Calculated properties

r2SCAN meta-GGA gives monoclinic Sc4Zn2In5 (P2/m, no. 10) a volume of 21.3 A^3/atom. rMS-RPBEl gives Heusler Co2MnSn a formation enthalpy of -0.24 eV/atom. Experiment gives Co2MnSn (Fm-3m) a formation enthalpy of -62.41 kJ/mol (powder, 298 K, high-temperature direct synthesis calorimetry). r2SCAN meta-GGA gives orthorhombic AgRhGeS4 (Imma, no. 74) (300 K) a frequency ω at which the normalized cumulative κL reaches 50% of 42 cm-1 and a frequency ω at which the normalized cumulative κL reaches 90% of 146 cm-1. CCSD(T) embedded in RPA+ predicts that Al migration by the interstitial mechanism in SnO2 (rutile, charge +3) (remark: this method missed its lab check) has a migration energy barrier in the [0 0 1] direction of 0.23 eV.